We ran EV93 on Ag2SbScSe4 in Ama2 and found that its hole effective mass m_h* harmonically averaged over directions is 0.412 m0.
When WS₂ in P6̄m2, no. 187 (P = 3 GPa) is calculated with LDA+SOC, the hole effective mass m_h* harmonically averaged over directions is 0.831 m0. When WS2 (single-layer 2H, P63/mmc) is measured, the hole mass is 0.45 m_e (monolayer, doped, 85 K, ARPES).
When ZnAlInS₂Te₂ in C2, no. 5 is calculated with PBEsol+D3(BJ), the hole effective mass m_h* harmonically averaged over directions is 0.277 m0.
We ran BEEF-vdW on Rb₂PbZnF₆ in Fm3̄m, no. 225 and found that its hole effective mass m_h* harmonically averaged over directions is 0.980 m0.
When Ag₄IClBr₂ in I4̄, no. 82 is calculated with DFT (r2SCAN), the hole effective mass m_h* harmonically averaged over directions is 0.657 m0, the arithmetic mean of the Voigt and Reuss shear moduli is 2.69 GPa, the Young's modulus (Voigt–Reuss–Hill average) is 7.85 GPa, the elastic constant C11 is 34.17 GPa and the elastic constant C12 is 31.65 GPa.
We ran DFT (r2SCAN) on ZrTiS₄ in P2/m, no. 10 and found that its hole effective mass m_h* harmonically averaged over directions is 0.307 m0.
When Ag₂TaNb₅O₁₆ in P1, no. 1 is calculated with r²SCAN+D3(BJ), the hole effective mass m_h* harmonically averaged over directions is 2.167 m0.
We ran mBEEF on BaAl2HfO6 in R-3 (remark: doubtful) and found that its hole effective mass m_h* harmonically averaged over directions is 2.074 m0.